Q: What does DFT (PBEsol) give for ordered Ge₀.₂₅Si₀.₇₅ (space group P2/m) (remark: without LO-TO splitting)?
A: The top zone-centre optical mode is 494 cm-1.
Measurements on Ge0.25Si0.75 (diamond-type random alloy, Fd-3m) find a highest zone-centre phonon of 502 cm⁻¹ (film, 300 K, Raman scattering).

Q: What does PET-OMAD-S (machine-learned potential) give for AlPdBaSi₂ (space group I4mm) (remark: without LO-TO splitting)?
A: The top zone-centre optical mode is 295 cm-1.

Q: What does r2SCAN+U give for CoTi₄P₆O₂₄ (space group R3̄) (remark: without LO-TO splitting)?
A: The top zone-centre optical mode is 1266 cm-1.

Q: What does DFT (PBEsol) give for Gd₂SrO₄ (space group Pnma) (remark: without LO-TO splitting)?
A: The top zone-centre optical mode is 590 cm-1.

Q: What does DFT (r2SCAN) give for In3TiRh4 (space group P4/mmm) (remark: without LO-TO splitting)?
A: The top zone-centre optical mode is 238 cm-1.

Q: What does DFT (r2SCAN) give for L21 TiCo₂Mn (keeping the MnCo₂Sn lattice) (remark: doubtful; without LO-TO splitting)?
A: The top zone-centre optical mode is 238 cm-1.

Task: estimate the DFT (PBEsol) result for MgCdZnS3 (space group P1) (on the lattice of MgCdZnSe3) (remark: without LO-TO splitting).
Answer: top zone-centre optical mode 268 cm-1

Q: What does hybrid DFT (HSE06) give for TlRu₂Sc₃ (space group P4/mmm) (remark: without LO-TO splitting)?
A: The top zone-centre optical mode is 326 cm-1.

Q: What does DFT (r2SCAN) give for NbO2 (space group C2/m) (remark: without LO-TO splitting)?
A: The top zone-centre optical mode is 853 cm-1.

Task: estimate the DFT (r2SCAN) result for CuRuF5 (space group Imm2) (remark: has imaginary modes; without LO-TO splitting).
Answer: top zone-centre optical mode 611 cm-1

Q: What does r2SCANh give for MoTiMgO₆ (space group P3) (remark: without LO-TO splitting)?
A: The top zone-centre optical mode is 845 cm-1.

Q: What does DFT (r2SCAN) give for AlBN₂ (space group P4̄m2) (at 10 GPa) (remark: without LO-TO splitting)?
A: The top zone-centre optical mode is 983 cm-1.

Q: What does r2SCAN+rVV10 give for Ca₂Sb (space group I4/mmm) (remark: without LO-TO splitting)?
A: The top zone-centre optical mode is 230 cm-1.

Q: What does DFT (r2SCAN) give for KBeP3O9 (space group P212121) (remark: without LO-TO splitting)?
A: The top zone-centre optical mode is 1373 cm-1.

Task: estimate the PET-OMAD-S (machine-learned potential) result for Zr2Ti2BiSb (space group I4mm) (remark: without LO-TO splitting).
Answer: top zone-centre optical mode 280 cm-1

Q: What does PBE0-1/3 give for ThLiNSe (space group R3̄m) (shear strain of +4.5% between the [112̄0] and [11̄00] directions) (remark: without LO-TO splitting)?
A: The top zone-centre optical mode is 589 cm-1.

Task: estimate the DFT (r2SCAN) result for TaNa₃S₂Se₂ (space group Fmm2) (remark: without LO-TO splitting).
Answer: top zone-centre optical mode 433 cm-1

Task: estimate the MACE-MPA-0 (machine-learned potential) result for SnNbTi₂ (space group Ama2) (remark: without LO-TO splitting).
Answer: top zone-centre optical mode 271 cm-1

Q: What does PET-OMat-S+D3(BJ) (machine-learned potential) give for Zr2PbGeS6Se2 (space group Cm) (at 1.5 GPa) (remark: without LO-TO splitting)?
A: The top zone-centre optical mode is 508 cm-1.

Q: What does DFT (r2SCAN) give for Pb₂ScLiO₆ (space group R3) (uniaxial strain ∥ [112̄0]: +0.8%) (remark: without LO-TO splitting)?
A: The top zone-centre optical mode is 587 cm-1.

Task: estimate the DFT (r2SCAN) result for TlLu(CO3)2 (space group C2/c) (remark: without LO-TO splitting).
Answer: top zone-centre optical mode 1504 cm-1

Task: estimate the PET-OMAD-S (machine-learned potential) result for rock-salt BiLu (ε = -1.5% along [001], all other strain components zero) (remark: without LO-TO splitting).
Answer: top zone-centre optical mode 110 cm-1

Q: What does SevenNet-0 (machine-learned potential) give for Ca4AuCu (space group I422) (+1% biaxial strain in the (001) plane) (remark: without LO-TO splitting)?
A: The top zone-centre optical mode is 155 cm-1.

Task: estimate the DFT (PBEsol) result for α-PbO2-type GeO₂ (space group Pbcn) (biaxially strained by +0.75% in the (001) plane) (remark: without LO-TO splitting).
Answer: top zone-centre optical mode 770 cm-1
Experimentally, unstrained GeO2 (rutile-type, P42/mnm) has a highest zone-centre phonon of 873 cm⁻¹ (300 K, micro-Raman spectroscopy).

Q: What does hybrid DFT (HSE06) give for RhVNb₂ (space group P4/mmm) (biaxially strained by +4.5% in the (001) plane) (remark: without LO-TO splitting)?
A: The top zone-centre optical mode is 277 cm-1.

Q: What does hybrid DFT (HSE06) give for PdSb₂ (space group Pnnm) (remark: without LO-TO splitting)?
A: The top zone-centre optical mode is 210 cm-1.

Task: estimate the PET-MAD-S 1.6 (machine-learned potential) result for Zn₃Hg₂STe₄ (space group R3m) (remark: without LO-TO splitting).
Answer: top zone-centre optical mode 298 cm-1

Task: estimate the DFT (r2SCAN) result for Ta₂Li₂SeS₃ (space group P3m1) (remark: without LO-TO splitting).
Answer: top zone-centre optical mode 452 cm-1

Q: What does r2SCAN+U give for NiCuO₂ (space group C2/m) (remark: without LO-TO splitting)?
A: The top zone-centre optical mode is 572 cm-1.

Task: estimate the r2SCAN+U result for MnCoCa₃O₆ (space group C2/c) (remark: has imaginary modes; without LO-TO splitting).
Answer: top zone-centre optical mode 669 cm-1

Q: What does PET-MAD-S 1.6 (machine-learned potential) give for Mg₄PbTe₃Se₂ (space group C2/m) (remark: without LO-TO splitting)?
A: The top zone-centre optical mode is 246 cm-1.

Task: estimate the DFT (r2SCAN) result for Tb3FeGaS7 (space group P63) (remark: without LO-TO splitting).
Answer: top zone-centre optical mode 389 cm-1